Be2SiO4 [#148], temp. 300 K by DFT-r2SCAN → phonon thermal conductivity (κ_ph) 60 W/m·K, isotope-pure lattice thermal conductivity (LTC) 61 W/m·K, κ_ph with boundary scattering for 100 nm grains 23 W/m·K, lattice contribution to the thermal diffusivity 24 mm²/s, isochoric heat capacity Cv 2.56 MJ/(m³ K), C_v-weighted anharmonic phonon linewidth as % of frequency 0.31
Ta4W3 [#8] by DFT-r2SCAN → volume-normalised absorption cross-section of a small spherical particle in water over 400–700 nm 13 μm²/μm³, volume-normalised absorption cross-section of a small spherical particle in water over 700–1350 nm 5.3 μm²/μm³
BaAg5Cd [#119] by DFT-r2SCAN → average Bader volume per Ba atom 24.8 Å3, average Bader volume per Ag atom 21.6 Å3, average Bader volume per Cd atom 20.2 Å3
cubic boron phosphide (100) on a hexagonal cadmium selenide (10-10) substrate by r2SCAN+rVV10 → work of interfacial separation 1.52 J/m2, closest atomic contact across the interface 2.04 Å, interface dipole potential step ΔV 0.80 eV
VO2 [#9] by r2SCAN+U → calculated slope of the minimum direct gap vs. ln(V/V_0) 1.73 eV, slope of ln(magnetic moment) vs. ln(volume) 0.42, modulus of hydrostatic compression 107 GPa [observed: VO2 (monoclinic M1, P21/c): bulk modulus 194 GPa (single crystal, 300 K, single-crystal XRD equation of state)]
RbNiH3 [#194] by DFT-r2SCAN → d_NN(Ni–H) 1.68 Å, d_NN(Rb–H) 2.97 Å
GaCrS3 [Pnma], at 300 K by DFT-r2SCAN → phonon thermal conductivity (κ_ph) 18 W/m·K, isotope-pure lattice thermal conductivity (LTC) 18 W/m·K, κ_ph with boundary scattering for 100 nm grains 8.1 W/m·K, lattice contribution to the thermal diffusivity 10 mm²/s, isochoric heat capacity Cv 1.75 MJ/(m³ K), C_v-weighted anharmonic phonon linewidth as % of frequency 0.55
In2Zr3Te6 [C2/m] by r2SCAN+rVV10 → plasma energy 2.61 eV, √⟨v_F²⟩ 4.21 ×10⁵ m/s, bulk resistivity × electron mean free path 30.9 ×10⁻¹⁶ Ω m², min. plasma freq. 1.05 eV, largest principal plasma frequency 3.11 eV, product of resistivity and electron mean free path along the most favourable axis 21.7 ×10⁻¹⁶ Ω m²
Cs2Ba3W3Re2O20 [#88] by DFT-HSE06 → calculated lowest direct bandgap 4.80 eV
film of cobalt distannide on F-terminated diamond(111) by r2SCAN with HSE06 band edges (remark: this method failed its lab check) → Schottky barrier Φ_n 0.81 eV, Schottky barrier Φ_p 4.49 eV
(001)-oriented K2Ni3S4 surface [#70], top layer K, then 2 S, from the bulk band edges by DFT-r2SCAN → surface electron affinity 2.2 eV
Na3Ga3Se4Te2, two-dimensional (2D) nanosheet by PBEsol+D3(BJ) (remark: doubtful) → work function Φ 5.4 eV
zinc-blende Si0.5Ge0.5, P_Ge–V_Si pair, ordered alloy by DFT-HSE06 (remark: shallow levels aren't counted) → highest stable charge state 1 e, lowest stable charge state -2 e
CdSnO2 [#31], uniaxial [010] strain of +1.5% by rev-vdW-DF2 (remark: doubtful: the gap is so narrow that the bands may be crossed or inverted) → calculated bandgap energy 0.1 eV
SrZn2Sb2 [#164], Ho_Sr, optimal growth conditions for forming the defect by r2SCAN+rVV10 with HSE06 band edges → E_form (E_F at midgap) 0.68 eV
HfRhIrCu [#47] by DFT-r2SCAN → volume-normalised absorption cross-section of a small spherical particle in water over 400–700 nm 8.5 μm²/μm³, volume-normalised absorption cross-section of a small spherical particle in water over 700–1350 nm 4.6 μm²/μm³
Rb4IrO4 [C2/m] by DFT-HSE06 → mean atomic volume 22 Å³/atom
Ag3TcI2F6 [#2] by DFT-HSE06 → calculated spin-resolved band gap (one channel) 3.09 eV
ordered NbReS3.5Te0.5 [#6], uniaxial [010] strain of +1.5% by r2SCAN+D3(BJ) → mean atomic volume 19 Å³/atom
ordered In0.5Ga0.5N [#26], N_i by r2SCAN with HSE06 band edges → double donor level (+/2+) above E_v 0.50 eV, double donor level (+/2+) below E_c 1.09 eV, donor level (0/+) above E_v 1.44 eV, donor level (0/+) below E_c 0.15 eV
MgZn2P2 [#164], conduction electrons by r2SCAN + SOC (remark: The undoped crystal's own electrons and holes change the coefficient by 10 μV/K or more up to 10¹⁸ per cm³ at 900 K, and the second set's often at heavier doping and lower temperature too. Those values hang on the gap, and on giving electrons and holes the same relaxation time. r2SCAN usually makes a gap too narrow. HSE06 gives these bands a gap of 1.22 eV) → highest power factor normalised by the relaxation time at 300 K with a Seebeck coefficient of magnitude no less than 100 microvolts per K 14 ×10¹⁰ W/(m K² s)
GaVF4 [#15] by r2SCAN + SOC → μ₀M_spin 0.28 T
Y2MnAl3 [#194] by DFT-r2SCAN → real permittivity ε′ at 633 nm -0.19, imaginary permittivity ε″ at 633 nm 22
La(SO4)Br [#12] by DFT-r2SCAN → occupation n_5d per La atom 1.1, normalized first moment of the occupied La 5d projected density of states about the VBM -4.48 eV, occupation n_4f per La atom 0.2, normalized first moment of the occupied La 4f projected density of states about the VBM -3.08 eV, occupation n_3p per S atom 1.2, normalized first moment of the occupied S 3p projected density of states about the VBM -7.97 eV
SrCa2O3 [#164], Li_Sr by DD-RSH-CAM (remark: further charges may be stable) → acceptor level (-/0) above E_v 1.84 eV, acceptor level (-/0) below E_c 4.82 eV
LaBiOS2 [#129] by r2SCAN+rVV10 and r2SCAN → directionally averaged high-frequency permittivity 11.58
La8Ge10Si8O13 [#164] by DFT-r2SCAN → bulk modulus B_0 102 GPa
orthorhombic BaPd(010) on a cubic NbRuSb(110) substrate by r2SCAN+rVV10 → closest atomic contact across the interface 2.63 Å, interface dipole potential step ΔV -1.96 eV
SmPdHg [#189] by DFT-r2SCAN → D(E_F) with spin-orbit interaction 0.67 per eV per atom
amorphous La2O3, P on O's site, mean over sites, Fermi level at the valence band's top, against black P and O2 molecules by DFT-r2SCAN (remark: the same calculation in HSE06 failed its lab check; a learned potential made the glass) → formation energy of the defect with charge +1 2.32 eV, formation energy of the defect with charge 0 4.68 eV, formation energy of the defect with charge -1 6.26 eV
MgCdS2 [Cm], holes by HSE06 + SOC → Seebeck coefficient α for a doping density of 1e+18/cm³ at 600 K 696 μV/K, Seebeck coefficient α for a doping density of 1e+19/cm³ at 600 K 498 μV/K, Seebeck coefficient α for a doping density of 1e+20/cm³ at 600 K 308 μV/K, Seebeck coefficient α for a doping density of 1e+21/cm³ at 600 K 147 μV/K
TiRh2Zn [#47] by DFT-PBEsol → calculated bandgap energy 0.0 eV